I$_3$KO$_{13}$V$_2$ (Ima2, No. 46) by r²SCAN+rVV10, corrected for spin-orbit coupling => theoretical electronic band gap 1.79 eV
C$_{29}$H$_{23}$OP (Cc, No. 9), at 2 GPa by MS-B86bl => theoretical electronic band gap 3.62 eV
Se$_4$Sr$_5$Te (Immm, No. 71), on the lattice of Ba5Se4Te by HSE06 => theoretical electronic band gap 2.89 eV
Ir$_4$Zn$_3$Zr$_2$ (C2/m, No. 12) by r2SCAN => theoretical electronic band gap 0.00 eV
Mg$_3$N$_4$W (Pmc2$_1$, No. 26) by r²SCAN+rVV10 => theoretical electronic band gap 3.79 eV
Mg$_3$O$_6$Po (R$\bar{3}$, No. 148) by r2SCAN => theoretical electronic band gap 2.17 eV
OSSi (I2$_1$2$_1$2$_1$, No. 24) by HSE06 => theoretical electronic band gap 4.74 eV
MoSeTe$_3$Ti (P$\bar{6}$m2, No. 187) by LAK => theoretical electronic band gap 0.00 eV
B$_8$La$_9$Na$_3$O$_{27}$ (P$\bar{6}$2m, No. 189) by HSE06 => theoretical electronic band gap 5.69 eV
AlCo$_4$GaTi$_2$ (P4/mmm, No. 123), P4/mmm order with 100% unlike pairs by MS-B86bl => theoretical electronic band gap 0.00 eV
Ni$_2$RhSc$_3$Sn$_3$ (P$\bar{6}$2m, No. 189) by r2SCAN => theoretical electronic band gap 0.00 eV
Ag$_2$CuMg$_4$ (R$\bar{3}$m, No. 166) by HSEsol+SOC => theoretical electronic band gap 0.00 eV
FrKN$_4$ (I4$_1$/amd, No. 141) by r2SCAN => theoretical electronic band gap 0.00 eV
CuLa$_5$ (P4/mmm, No. 123) by HSE06 => theoretical electronic band gap 0.00 eV
EuF$_5$Ra (C2/c, No. 15) by HSE06 => theoretical electronic band gap 5.26 eV
LaPtO3 (P21/m) by r2SCAN => theoretical electronic band gap 0.00 eV
NTiZr (C2/m, No. 12) by HSE12s => theoretical electronic band gap 0.00 eV
Fe$_5$Ga$_2$Ni (I4/mmm, No. 139), -3% biaxial strain in the (100) plane, other dimensions held by r2SCAN => theoretical electronic band gap 0.00 eV
Gd$_2$InO$_7$Sb (Imma, No. 74) by HSE06 => theoretical electronic band gap 3.95 eV; vs experiment: Gd2InO7Sb (cubic pyrochlore, Fd-3m): band gap 2.9 eV (powder, UV-visible absorption)
H$_4$O$_{16}$Si$_9$ (I$\bar{4}$, No. 82) by HSE06 => theoretical electronic band gap 7.99 eV
InNi$_5$P (P4/mmm, No. 123) by HSE06 => theoretical electronic band gap 0.00 eV
HfO2 (Pbcn) by HSE06 => theoretical electronic band gap 6.40 eV; vs experiment: HfO2 (phase not stated): band gap 5.8 eV (approximate value)
CaMnSb$_2$ (P4/nmm, No. 129) by HSEsol => theoretical electronic band gap 0.00 eV
CsAgPuSe3 (Cmcm) by r²SCAN+rVV10 => theoretical electronic band gap 0.25 eV